Calculated properties

Within HISS, tetragonal CaTi<sub>2</sub>In<sub>4</sub> (I4/mmm) is found to have a volume of 22 Å³ per atom.
tetragonal MgIrGa (I4mm) (-1% biaxial strain in the (001) plane) was studied in HSE06, where its volume equals 15 Å³ per atom.
triclinic Pt<sub>5</sub>Cu<sub>6</sub> (P1) was studied in r2SCAN, where its volume equals 13 Å³ per atom.
In the lab, Sr2SnS3F2 (Pnma) shows a volume of 20.79 Å³/atom (diffraction). orthorhombic Sr<sub>2</sub>SnS<sub>3</sub>F<sub>2</sub> (Pnma) was studied in r2SCAN, where its volume equals 21 Å³ per atom.
monoclinic Li<sub>2</sub>S<sub>5</sub>O<sub>16</sub> (C2/c) was studied in r2SCAN, where its volume equals 13 Å³ per atom.
NaSrCaGeN3 (C2/m) was studied in r2SCAN, where its volume equals 15 Å³ per atom.
Within PBEsol, monoclinic AgHg<sub>2</sub>TlSe<sub>2</sub>S<sub>2</sub> (Cm) is found to have a volume of 27 Å³ per atom.
Within r2SCAN, monoclinic MgZn<sub>2</sub>V<sub>2</sub>O<sub>8</sub> (C2/m) is found to have a volume of 11 Å³ per atom.
Within r2SCAN, orthorhombic Hf<sub>3</sub>ScGe<sub>4</sub>Sb<sub>4</sub> (Fmm2) is found to have a volume of 21 Å³ per atom.
Experimentally, CrSi (P213) has a volume of 12.33 Å³/atom (diffraction). CrSi (Pm-3m) was studied in revTPSS, where its volume equals 12 Å³ per atom.
monoclinic Ba<sub>3</sub>Cu<sub>4</sub>Ga<sub>2</sub> (C2/m) was studied in r2SCAN, where its volume equals 25 Å³ per atom.
orthorhombic ScHf<sub>5</sub>Zn<sub>6</sub> (Immm) was studied in r2SCAN, where its volume equals 18 Å³ per atom.